* Zr3Mg2 (R-3m, no. 166): MACE-MPA-0 (machine-learned potential) cell volume per atom 22.3 Å3/atom
* Na2TlMnCl8 (P-1, no. 2): r²SCAN+U+rVV10 cell volume per atom 24.8 Å3/atom
* MgZr3 (Pm-3n, no. 223): r2SCAN meta-GGA cell volume per atom 22.8 Å3/atom
* HgZn3Ga4Sb4Te4 (Cm, no. 8), no spin: r²SCAN+rVV10 cell volume per atom 29.1 Å3/atom
* Cs2Ac2Ti3O10 (I4/mmm): r2SCAN meta-GGA cell volume per atom 14.9 Å3/atom
* MgCdSi2As4 (I-4), -2.4% uniaxial strain along [110]: r2SCAN meta-GGA cell volume per atom 23.4 Å3/atom
* SiO2 (P6_222, no. 180), -2.4% uniaxial strain along [0001]: HSE06 hybrid DFT cell volume per atom 13.6 Å3/atom; vs experiment: unstrained SiO2 (P6222): volume 13.23 Å³/atom (diffraction)
* KSrBi (P4/nmm, no. 129): MACE-MPA-0 (machine-learned potential) cell volume per atom 44.8 Å3/atom